r2SCAN gives CoPd₁₂Zn₃ (space group No. 123) an average volume per atom of 14.4 Å^3/atom. r2SCAN+SOC gives HfTaNb (space group No. 74) an average volume per atom of 19.8 Å^3/atom. vdW-DF-cx gives Pd₅Au (space group No. 123) an average volume per atom of 15.1 Å^3/atom. r2SCAN predicts that Ac2AgSbO6 (space group C2/m) has an average volume per atom of 15.2 Å^3/atom. LAK gives Ga3AlPAs3 (space group Amm2) an average volume per atom of 23.1 Å^3/atom. PET-MAD-S 1.6+D3(BJ) (machine-learned potential) predicts that Cs₃AuI₂ (space group No. 139) has an average volume per atom of 53.2 Å^3/atom. r2SCAN predicts that YMgGa₄ (space group No. 71) has an average volume per atom of 19.1 Å^3/atom. r2SCAN+U predicts that Co₂Ge₃SbO₁₂ (space group No. 35) has an average volume per atom of 9.5 Å^3/atom. r2SCAN+rVV10 predicts that RbLiBe₂Cl₆ (space group No. 148) has an average volume per atom of 25.5 Å^3/atom. r2SCAN gives Zn₂Si₂Bi₃P (space group No. 1) an average volume per atom of 27.1 Å^3/atom. r2SCAN gives AcWN3 (space group R3c) an average volume per atom of 13.6 Å^3/atom. r2SCAN predicts that ZrSb₁₂O₂₀ (space group No. 197) has an average volume per atom of 15.3 Å^3/atom. r2SCAN predicts that AlMo₅ (space group No. 65) ((010) biaxial strain, ε = -0.75%) has an average volume per atom of 15.4 Å^3/atom. HSE06 predicts that Cu₂GaBTeSe₃ (space group No. 1) has an average volume per atom of 20.7 Å^3/atom. SevenNet-0 (machine-learned potential) predicts that RhIn₂ (space group No. 123) has an average volume per atom of 21.8 Å^3/atom. r2SCAN gives TaVRh₂ (space group No. 123) an average volume per atom of 14.6 Å^3/atom. r2SCAN+rVV10 predicts that KSn₂Br₆ (space group No. 12) has an average volume per atom of 35.6 Å^3/atom. r2SCAN+rVV10 predicts that Ba₂TeF₂ (space group No. 139) has an average volume per atom of 26.4 Å^3/atom. r2SCAN+U+rVV10 predicts that Hg₃CrSe₂F₆ (space group No. 164) has an average volume per atom of 18.4 Å^3/atom. r2SCAN predicts that Ba₃TaSe₆ (space group No. 12) has an average volume per atom of 32.2 Å^3/atom. PET-OMAD-S (machine-learned potential) predicts that MgCdSi₂P₄ (space group No. 82) has an average volume per atom of 20.8 Å^3/atom. r2SCAN predicts that Y₂IrIn (space group No. 123) has an average volume per atom of 23.3 Å^3/atom. PET-OMAD-S (machine-learned potential) predicts that ordered In₀.₈Al₀.₂Sb (space group No. 44) has an average volume per atom of 33.4 Å^3/atom. r2SCAN+rVV10 predicts that Cs₂PdI₂Br₄ (space group No. 139) has an average volume per atom of 35.0 Å^3/atom. As measured, Cs2PdI2Br4 (I4/mmm) has a volume of 36.38 Å³/atom (diffraction). HSE12s gives AuAg₂Bi₄ (space group No. 12) an average volume per atom of 26.4 Å^3/atom. r2SCAN gives Ta₈Co (space group No. 139) an average volume per atom of 17.1 Å^3/atom. r2SCAN gives VB₃ (space group No. 12) an average volume per atom of 7.7 Å^3/atom. r2SCAN+rVV10 predicts that CsTlSiSeS₂ (space group No. 12) has an average volume per atom of 30.5 Å^3/atom. r2SCAN predicts that Zn₃HgS₃Te (space group No. 38) has an average volume per atom of 23.2 Å^3/atom. PBEsol predicts that LaPr₄Ga (space group No. 164) has an average volume per atom of 32.0 Å^3/atom. r2SCAN predicts that HfRh₃Si₂ (space group No. 12) has an average volume per atom of 14.9 Å^3/atom. r2SCAN+U gives LiScVF₆ (space group No. 102) an average volume per atom of 11.9 Å^3/atom.